Calculated properties

Er4Rh7Ge6 in Im-3m, #229
functional: r2SCAN
volume: 16.8 Å³ per atom

CoFCl in P21/m, #11
functional: r2SCAN+rVV10
volume: 17.0 Å³ per atom

Al3SbTe3 in C2221, #20
functional: r2SCAN+rVV10
volume: 31.0 Å³ per atom

ordered Ba0.5Ca0.5Ag2 in Pmmm, #47, (1,1) superlattice
functional: SevenNet-0 (machine-learned potential)
volume: 27.3 Å³ per atom

MnPSe3 in R-3, #148
functional: r2SCAN+rVV10
volume: 23.4 Å³ per atom

FeCo6Ni2 in Immm
functional: MACE-MPA-0 (machine-learned potential)
volume: 11.0 Å³ per atom

CaHf4O9 in C2/m, #12
functional: r2SCAN
volume: 12.2 Å³ per atom

Ba2PdZrSe5 in Cmc21, #36
functional: r2SCAN+rVV10
volume: 27.0 Å³ per atom

LiAgPuBr6 in P-31c, #163
functional: r2SCAN+U
volume: 29.4 Å³ per atom

Hf3TaO in Pm-3m, #221, [110] axis strained uniaxially by +4.5%
functional: HSE06
volume: 17.9 Å³ per atom

Ti3Mo2Si2C7 in R3m, #160
functional: PBEsol
volume: 12.0 Å³ per atom

Hf6Nb2WIn3 in Cmmm, #65
functional: PET-OMat-S (machine-learned potential)
volume: 20.8 Å³ per atom

LiNbRhTl in F-43m, #216
functional: vdW-DF-C09
volume: 16.0 Å³ per atom

Ca3MgAsSe2Cl in Immm, #71
functional: PBE0
volume: 24.8 Å³ per atom

CeC in P63mc, #186, spin-restricted
functional: r2SCAN
volume: 20.4 Å³ per atom

MnWF6 in R-3, #148
functional: PBEsol
remark: doubtful
volume: 15.6 Å³ per atom

Ti3Ir4Zn in Pmma, #51
functional: r2SCAN
volume: 14.6 Å³ per atom

RuRh2Zn in I-4m2, #119
functional: HISS
volume: 13.3 Å³ per atom

Zr2Ni3Cu3 in R32, #155
functional: MACE-MPA-0 (machine-learned potential)
volume: 14.2 Å³ per atom

TaCu2In in Fm-3m, +3% biaxial strain in the (110) plane
functional: HSE06
volume: 15.9 Å³ per atom

Cu4Ag2PdIn3Sn2 in Pm, #6
functional: PBEsol
volume: 19.0 Å³ per atom

Co2Rh3NiAl6 in Immm, #71
functional: PBEsol
volume: 12.4 Å³ per atom

C2N2Se3 in Pnma, #62, 1 GPa
functional: LDA
volume: 18.1 Å³ per atom
experiment: C2N2Se3 (Pnma) at ambient pressure: volume 21.32 Å³/atom (125 K, diffraction)

Ba2PdH2S10O34 in P-1, #2
functional: r2SCAN
volume: 13.8 Å³ per atom

Sr6CuRu2O12 in C2/m, #12
functional: r2SCAN+U
volume: 13.8 Å³ per atom

DyNi10Si2 in P4/nmm, #129
functional: r2SCAN
volume: 11.7 Å³ per atom
experiment: volume 12.00 Å³/atom (diffraction)

ZnGa2ZrN4 in Pc, #7
functional: r2SCAN
volume: 12.5 Å³ per atom

HgZn2S2Se in P3m1, #156
functional: MACE-MPA-0 (machine-learned potential)
volume: 23.4 Å³ per atom

In7Ga24VN32 in P-43m, #215
functional: r2SCANh
volume: 12.2 Å³ per atom

MgCd2ZnTe4 in Pmm2, #25
functional: PET-MAD-S 1.6 (machine-learned potential)
volume: 33.0 Å³ per atom

CsN3 in R-3m
functional: PBEsol
volume: 26.9 Å³ per atom

MgCu7O8 in Cm, #8
functional: r2SCAN
volume: 11.3 Å³ per atom